rev-vdW-DF2 run on ZrIBr in Pmn21, orthorhombic finished: net magnetic moment = 0.0 μB per atom
DFT (PBEsol) run on ScInYN3 (scandium indium yttrium nitride) in P3m1, trigonal finished: bulk modulus = 185 GPa
r2SCAN+rVV10 with independent particles and HSE06's gap, where absorption reaches 1 per μm run on NaPa3O8 in C2/m, gap: HSE06, wavelength: 589, thickness: 500 (remark: by direct transitions alone, 0.14 eV above the indirect gap) finished: photon energy at which absorption reaches 1 per μm = 4.84 eV
DFT (PBEsol) run on BAlP2 in P-4m2 finished: transverse speed of sound in a polycrystal = 5.315 km/s, elastic Debye temperature = 700.3 K
DFT-LDA run on Bi2Te3 in R-3m, sheet, 1 layer finished: calculated band gap = 0.9 eV [experiment: Bi2Te3 (rhombohedral tetradymite, R-3m): band gap 0.14 eV (film, 10 layers, 300 K, ARPES)]
PBEsol+U run on ordered Cd0.5Zn0.5S in P3m1, trigonal finished: calculated smallest direct gap = 1.447 eV
r2SCAN+rVV10 run on infinite-layer SrFeO2 finished: volume = 14 Å³ per atom [experiment: volume 13.84 Å³/atom (diffraction)]
DFT (PBEsol) run on ordered W0.6Mo0.4 in I4/mmm, tetragonal finished: lattice constant a = 3.144 Å, lattice constant c = 15.72 Å, density = 15.88 g/cm³, mean distance to the nearest neighbour = 2.721 Å
r2SCAN meta-GGA run on NiPdGe (nickel palladium germanide) in P-62m, hexagonal finished: calculated band gap = 0.0 eV
Stillinger-Weber (force field) run on ordered ZnS0.5Se0.5 in P-4m2, tetragonal, +3% biaxial strain parallel to (001) finished: energy relative to the unstrained cell = 11.84 meV/atom, mean in-plane stress, positive in tension = 2.917 GPa
r2SCAN meta-GGA run on rock-salt ScN in Fm-3m, cubic finished: shear modulus (Hill average) = 169.5 GPa, Young's modulus (Hill average) = 402.4 GPa, elastic constant C11 = 420.0 GPa, elastic constant C12 = 111.3 GPa, elastic constant C44 = 180.4 GPa
DFT (PBEsol) run on Pd in Fm-3m, cubic, at 15 GPa finished: density of states within about 0.2 eV of the Fermi level = 1.985 states/eV per atom, mean Fermi velocity = 3.209 10⁵ m/s, Drude plasma energy (mean over directions) = 7.978 eV, resistivity times mean free path, ρλ (mean over directions) = 3.832 10⁻¹⁶ Ω m² [experiment: Pd (Fm-3m) at ambient pressure: plasma energy 5.67 eV (from infrared Drude fit, optical)]
r2SCAN meta-GGA run on NaNbMoO6 (sodium niobium molybdenum oxide) in P1, triclinic finished: calculated band gap = 2.1 eV
r2SCAN meta-GGA run on B2 RuSi finished: formation energy = -0.7 eV per atom [experiment: RuSi (phase not stated): formation enthalpy -15.9 kcal/mol, or -0.345 eV/atom (298 K)]
DFT (PBE) run on BaLu2S2I4 in C2/m, monoclinic finished: net magnetic moment = 0.0 μB per atom
r2SCAN meta-GGA run on InNbS2 (indium niobium sulfide) in P-6m2, hexagonal finished: phonon-limited resistivity at 300 K along the best direction in r2SCAN = 66.87 μΩ cm, ratio of the highest to the lowest resistivity by direction in r2SCAN = 1.09, phonon-limited resistivity at 77 K by Ziman's formula in r2SCAN = 13.96 μΩ cm, rise of the phonon-limited resistivity with temperature at 300 K in r2SCAN = 0.36 % per K, Drude lifetime of the electrons at 300 K in r2SCAN = 7.0 fs, plasma energy in r2SCAN = 3.14 eV
DFT (PBE) run on Rb2NaIO5 in I4mm, tetragonal finished: volume = 19 Å³ per atom
r2SCAN meta-GGA run on intermetallic Y12Pd2Pb3 in I4/mmm, tetragonal finished: formation energy = -0.5 eV per atom
r2SCAN+U run on FeInCrF6 (iron indium chromium fluoride) in I-4m2, tetragonal finished: largest atomic moment = 3.47 μB, magnetisation = 0.63 T, lead of parallel spins over the best other order = 4 meV per magnetic atom
r2SCAN+rVV10 run on NaF (sodium fluoride) in P42/m, tetragonal finished: static dielectric constant = 4 [experiment: NaF (Fm-3m): static permittivity 5.05]
G0W0@r2SCAN run on RbCaCl3 (rubidium calcium chloride) in R-3c, rhombohedral finished: least direct gap by G0W0 from r2SCAN = 8.61 eV, excess of the least direct gap over the band gap by G0W0 from r2SCAN = 0.02 eV
r2SCAN+U run on Ca2CoMoO6 (calcium cobalt molybdenum oxide) in R3, rhombohedral finished: largest atomic moment = 2.58 μB, magnetisation = 0.00 T, lead of parallel spins over the best other order = -10 meV per magnetic atom
HSE06 hybrid DFT run on Li2Sr2SbP in P-6m2 finished: calculated band gap = 1.6 eV
r2SCAN meta-GGA run on Rb4BaBi2 in R3m finished: density = 4.41 g/cm³, energy above competing phases = 50 meV/atom, cohesive energy = 1.98 eV/atom